Within HSE, Mo3Se2S4 [P-6m2] is found to have a calculated direct gap Eg^dir of 1.21 eV and a calculated band gap in the presence of spin-orbit coupling of 1.19 eV.
Within HSE, Mg₆ZnAlSbTe₇ [Pm] is found to have a calculated direct gap Eg^dir of 2.64 eV.
Within HSE, K3Pm2SmO6 [C2/m] (remark: 4f levels left out) is found to have a calculated direct gap Eg^dir of 5.33 eV.
Li₂CdGeO₄ [Pmn2₁] was studied in HSE, where its calculated direct gap Eg^dir equals 4.36 eV, its calculated band gap in the presence of spin-orbit coupling equals 4.21 eV, its crystal density equals 4.67 g/cc and its formation energy with respect to competing phases equals -41 meV per atom.
AgSbSe₂F₆ [C2/c] was studied in HSE, where its calculated direct gap Eg^dir equals 2.78 eV, its calculated band gap in the presence of spin-orbit coupling equals 2.75 eV and its calculated lowest direct energy gap with spin–orbit effects equals 2.75 eV.
Within r²SCAN, TaNbFeOsSb2 [Pmm2] is found to have a calculated direct gap Eg^dir of 1.30 eV.
Within r2SCANh, GaSiO₃ [C2/c] is found to have a calculated direct gap Eg^dir of 5.48 eV, a crystal density of 3.23 g/cc and a formation energy with respect to competing phases of 60 meV per atom.
orthorhombic Cu₄SnS₄ was studied in HSE, where its calculated direct gap Eg^dir equals 0.58 eV, its calculated band gap in the presence of spin-orbit coupling equals 0.58 eV and its calculated lowest direct energy gap with spin–orbit effects equals 0.58 eV. Experiment gives it a band gap of 0.92 eV and a band gap of 0.92 eV (orthorhombic room-temperature phase, powder, 300 K, diffuse reflectance spectroscopy).
Ba₂PdCl₆ (barium palladium chloride) [P2₁/c] was studied in HSE, where its calculated direct gap Eg^dir equals 3.36 eV and its calculated band gap in the presence of spin-orbit coupling equals 3.24 eV.
Ba₂Bi₂O₂Se₃ [C2/m] was studied in r2SCAN+rVV10, where its calculated direct gap Eg^dir equals 1.67 eV and its calculated band gap in the presence of spin-orbit coupling equals 1.18 eV.
Within HSE, BaSr₃Ti₂O₈ (barium strontium titanium oxide) [P4mm] is found to have a calculated direct gap Eg^dir of 3.57 eV, a calculated band gap in the presence of spin-orbit coupling of 3.40 eV, a crystal density of 5.31 g/cc and a formation energy with respect to competing phases of 19 meV per atom.
Within HSE, SrAlSiN₃ [Cc] is found to have a calculated direct gap Eg^dir of 4.74 eV and a calculated band gap in the presence of spin-orbit coupling of 4.59 eV.
Cd₅P₂I₄ [Pm] was studied in r2SCAN+rVV10, where its calculated direct gap Eg^dir equals 1.23 eV.
C₂H₃CuO₂ [P2₁/m] was studied in HSE, where its calculated direct gap Eg^dir equals 3.24 eV and its calculated band gap in the presence of spin-orbit coupling equals 2.77 eV.
CoPtCl₆ (cobalt platinum chloride) [C2/c] was studied in r2SCAN+U+rVV10, where its calculated direct gap Eg^dir equals 2.16 eV and its calculated band gap in the presence of spin-orbit coupling equals 2.14 eV.
vacancy-ordered double perovskite Rb2SnBr6 [Fm-3m] was studied in B3LYP, where its calculated direct gap Eg^dir equals 2.69 eV.